Calculated properties

formula; space group; case; theory; remark; net magnetic moment μ [Bohr magnetons per atom]; measured
CaNb4Se8; C2/m; -; DFT-r2SCAN; -; 0.00; -
vanadium diselenide (VSe₂); P3̄m1; ferromagnetic order; HSE06+D3(BJ); doubtful; 0.41; -
Os₂ThP₂; P3₂21; -; DFT-r2SCAN; -; 0.00; -
InKGe₃Si₂; Cmc2₁; -; DFT-r2SCAN; -; 0.00; -
Co₇ZrLa₁₂; R3̄; -; DFT-r2SCAN; -; 0.00; -
CsDyHgTe3; Cmcm; -; HSE06+D3; 4f moments left out; 0.00; -
low-temperature monoclinic barium bismuthate; P2₁/c; -; DFT-HSE06; -; 0.00; -
Hf₂₁TlSb₁₃N₁₅; R3; -; DFT-r2SCAN; -; 0.00; -
InGeSb; Pmn2₁; -; r2SCAN+rVV10; -; 0.00; -
Ga₅IrTi₆; Immm; -; DFT-r2SCAN; -; 0.00; -
Be4SnS4; R-3m; -; r2SCAN+rVV10; -; 0.00; -
WCu₃O₅; Pmmm; -; r2SCAN+U; -; 0.00; -
AgVTi₂; P4/mmm; -; DFT-r2SCAN; -; 0.27; -
TiMoC2; R-3m; -; DFT-PBEsol; -; 0.00; -
V₃TaTi₂C₄; P3̄m1; under an applied pressure of 16 GPa; PBEsol+SOC; -; 0.16; -
Ti₇B₄C₅; R3̄m; -; DFT-r2SCAN; -; 0.00; -
L10 CoPt; P4/mmm; +0.5% uniaxial strain along [001]; optB88-vdW; -; 1.09; unstrained CoPt (P4/mmm): net moment 1.2 μB/atom
Ni14AlSb; P4/mmm; -; DFT-r2SCAN; -; 0.48; -
HfGa; P4/mmm; -; r2SCAN+rVV10; -; 0.00; -
In₂BaSe₄; I422; -; DFT-r2SCAN; -; 0.00; -
Ti2AlC MAX phase; P63/mmc; -; optB88-vdW; -; 0.00; -
CuAl2-type NiTa₂; -; -; DFT-r2SCAN; -; 0.00; -
In₃Ni₂Co; P4/mmm; -; DFT-PBEsol; -; 0.09; -
Y₂CF; P2/m; -; DFT-r2SCAN; -; 0.00; -
Al₄Co₄La₃; I4̄3m; -; DFT-r2SCAN; -; 0.00; -
Co₂CuLa₃O₉; P3̄c1; -; r2SCAN+U; -; 0.00; -
TaMnSe₄; P2/m; -; r2SCAN+rVV10; -; 0.65; -
IrCoMn₄; P4/mmm; -; DFT-r2SCAN; -; 0.05; -
PaCa₂B₆C₆; Pbam; -; DFT-PBEsol; the magnetic order is undecided; 0.03; -
B2 TiCo; Pm-3m; -; PBE0; -; 0.46; -
InPS4; I-4; -; DFT-HSE06; -; 0.00; -
NaOs2F11; I4/mcm; -; DFT-r2SCAN; -; 0.00; -